DFT results

monoclinic C₆H₆Br₃N (space group P2₁/m, #11) was studied in r²SCAN+rVV10, where its cell volume per atom equals 13.7 Å³/atom. In experiments on it, the volume is 14.00 Å³/atom (133 K, diffraction).
Within r2SCAN, tetragonal MgIr₂Si₂ (space group P4/nmm, #129) is found to have a cell volume per atom of 15.7 Å³/atom.
Within r2SCAN, cubic ordered Cd₀.₂₅Zn₀.₇₅O (space group P-43m, #215) is found to have a cell volume per atom of 12.8 Å³/atom.
Within AM05, PdAlO2 (space group P63/mmc) is found to have a cell volume per atom of 10.3 Å³/atom.
Ba4SnH10 (space group I4/m) was studied in r2SCAN, where its cell volume per atom equals 19.4 Å³/atom.
SbS2 (space group C2/m) was studied in r²SCAN+D3(BJ), where its cell volume per atom equals 23.8 Å³/atom.
monoclinic KHoP₄O₁₂ (space group C2/c, #15) was studied in r2SCAN, where its cell volume per atom equals 12.9 Å³/atom.
CeNiAs (space group P-6m2) was studied in r2SCAN, where its cell volume per atom equals 19.5 Å³/atom.
solid hydrogen peroxide (HO) (space group P4₁2₁2, #92) (+0.8% biaxial strain in the (110) plane) was studied in PET-OMat-S+D3(BJ) (machine-learned potential), where its cell volume per atom equals 7.9 Å³/atom. Experiment gives unstrained HO (P41212) a volume of 8.24 Å³/atom (diffraction).
Ir2ZnGe (space group P4/mmm) was studied in r²SCAN-L, where its cell volume per atom equals 14.2 Å³/atom.
Within MS2, gamma-elemental iron (-1.5% uniaxial strain along [110]) is found to have a cell volume per atom of 12.0 Å³/atom. When unstrained Fe (Fm-3m) is measured, the volume is 11.58 Å³/atom (diffraction).
tetragonal ordered W₀.₇₅Mo₀.₂₅O₃ (space group I4mm, #107) (at 12 GPa) was studied in CHGNet 0.3.0 (machine-learned potential), where its cell volume per atom equals 13.6 Å³/atom.
Within r2SCAN, PbCl2-type thorium(IV) sulfide is found to have a cell volume per atom of 22.6 Å³/atom. In the lab, it shows a volume of 22.25 Å³/atom (diffraction).
Within r²SCAN+D3(BJ), triclinic AgC₂SeSO₆F₆ (space group P1, #1) is found to have a cell volume per atom of 14.1 Å³/atom.
monoclinic bismuth tribromide (BiBr₃) (space group P2₁/c, #14) (-0.5% uniaxial strain along [010]) was studied in rev-vdW-DF2, where its cell volume per atom equals 35.5 Å³/atom. Experimentally, unstrained BiBr3 (C2/m) has a volume of 36.37 Å³/atom (diffraction).
Within rev-vdW-DF2, orthorhombic B₄PAsSb₂ (space group Pmm2, #25) is found to have a cell volume per atom of 15.4 Å³/atom.